DFT results

According to GGA-PBE, hexagonal Mg$_2$NiSi (space group P6$_3$/mmc, #194) has a net moment of 0.00 μB/atom.
At the r²SCAN level, tetragonal Rb$_2$CaAu$_2$H$_2$ (space group I4/mmm, #139) shows an energy of formation of -0.36 eV/atom.
At the HSE06 level, RbLiSn2 (space group Fd-3m) shows a computed least direct gap of 1.19 eV.
According to r²SCAN+rVV10, hexagonal K$_6$CdTe$_4$ (space group P6$_3$mc, #186) has a net moment of 0.00 μB/atom.
Measurements on unstrained ZrIr3 (Pm-3m) find a volume of 15.29 Å³/atom (diffraction). According to LDA, L12 ZrIr3 (space group Pm-3m) (-1.5% biaxial strain in the (001) plane) has a volume of 14.9 Å³/atom.
According to GGA-PBEsol, orthorhombic Ag$_2$SeO$_4$ (space group Fddd, #70) has a computed band gap of 0.21 eV.
At the GGA-PBE level, rutile GeO$_2$ (space group P4$_2$/mnm, #136) shows a lowest optical phonon at the zone centre (negative if imaginary) of 147.1 cm⁻¹.
At the LDA level, rhombohedral ZnGeN$_2$ (space group R$\bar{3}$m, #166) shows a bulk modulus of 231 GPa.